Formula & Symmetry & System & observed & Theory & Remark & Result \\
\hline
AlCa$_2$Ge$_2$ & C2/m, #12 & - & - & r²SCAN & - & R(450 nm) 49 %; R(550 nm) 47 %; R(633 nm) 47 %; R(650 nm) 47 % \\
W$_3$Ti(110) surface & Fm$\bar{3}$m, #225 & W3Ti-terminated, with W3Ti beneath & - & r²SCAN & - & vertical relaxation of surface titanium (negative towards the centre of the slab) 0.05 Å; vertical relaxation of surface tungsten (negative towards the centre of the slab) -0.08 Å \\
Cu3PSe4 & I-42m & N on Se's site & - & r2SCAN with HSE06 band edges & - & (0/-) charge transition level above the VBM 0.03 eV; (0/-) charge transition level below the CBM 0.92 eV \\
InCd$_3$Ba$_2$ & Cm, #8 & - & - & r2SCAN+rVV10, from the optical spectrum & - & free-carrier plasma frequency ω$_p$ 2.84 eV \\
B5P3As2 & C2 & - & - & r²SCAN & - & calculated minimum direct band gap 2.388 eV \\
InSbS & Cm, #8 & - & - & r2SCAN+rVV10 & - & maximum phonon frequency 325 cm-1; highest LO phonon frequency at Γ 322 cm-1; first moment of the normalized phonon density of states 150 cm-1; Debye characteristic temperature from the first moment of the phonon spectrum 288 K; maximum phonon gap 26 cm-1; zero-point energy correction 27.9 meV/atom \\
reidite-type hafnium silicate & - & - & HfSiO4 (phase not stated): electronic permittivity = 3.8 & r2SCAN shifted to the HSE06 gap & - & zero-frequency electronic refractive index 1.93; electronic contribution to the dielectric constant 3.74; RI at 589 nm 1.96; zero-frequency electronic birefringence Δn(0) 0.017; birefringence value (Δn) at λ = 589 nm 0.019; Abbe number V$_d$ 64 \\
NiTeS2 & R-3m & - & - & MACE-MPA-0 (machine-learned potential) & - & Voigt–Reuss–Hill shear modulus 10.00 GPa; VRH-averaged elastic modulus E 28.53 GPa; C$_{11}$ 99.89 GPa; C$_{12}$ 70.16 GPa; C$_{13}$ 34.05 GPa; C$_{33}$ 107.9 GPa \\
Ir$_4$Co(0001) surface & R$\bar{3}$m, #166 & - & - & RPBE & on the first side of (0001), next to Ir & dissociative adsorption barrier of gas-phase CO$_2$ (RPBE) 1.097 eV; DFT-RPBE transition state energy for dissociative chemisorption of CO$_2$ 1.10 eV; final-state energy E$_{FS}$ for CO$_2$ dissociation (adjacent fragments, RPBE) -0.21 eV \\
ZrScNaO$_4$ & Pmc2$_1$, #26 & - & - & r2SCAN shifted to the HSE06 gap & - & index of refraction along a at a wavelength of 589 nm 2.02; refractive index at 589 nm for light polarized along b 1.97; refractive index n$_c$ at 589 nm 1.94 \\
AuBe5-type Ni$_5$Zr & F$\bar{4}$3m, #216 & - & - & PBEsol+DMFT & - & maximum PM-phase persistent d-shell moment 0.420 μB; largest instantaneous d-shell moment m$_{inst}$ 1.035 μB; quasiparticle mass enhancement 1.943 \\
crystalline W$_3$TaN$_4$–a-Al$_2$O$_3$ interface, with 7 interfacial O atoms per nm² & - & - & - & r²SCAN & a learned potential made the glass & vacuum work function of the separated metal slab 6.086 eV \\
calcium fluoride (CaF$_2$) & Fm$\bar{3}$m, #225 & - & volume = 13.59 Å³/atom (298 K, diffraction) & r2SCAN+rVV10 & - & average volume per atom 13.2 Å³/atom \\
YGd$_7$O$_{12}$ & I2$_1$2$_1$2$_1$, #24 & - & - & r2SCAN and HSE06 & - & second-order elastic constant C$_{44}$ 67.5 GPa; second-order elastic constant C$_{55}$ 67.5 GPa; second-order elastic constant C$_{66}$ 68.0 GPa \\
ordered CdGe$_{0.5}$Si$_{0.5}$As$_2$ & I$\bar{4}$, #82 & - & - & G0W0 with spin-orbit coupling & - & calculated band gap 0.98 eV \\
WFeLaCaO$_6$ & P1, #1 & - & - & r2SCAN+U and HSE06 & - & maximum longitudinal piezoelectric stress coefficient 0.24 C/m2; longitudinal piezoelectric d constant maximised over direction 2.7 pC/N; largest shear piezoelectric modulus d 4.8 pC/N; abs(d$_h$) 1.0 pC/N; longitudinal g$_{max}$ 11.9 mV m/N; largest squared thickness coupling factor 0.1 % \\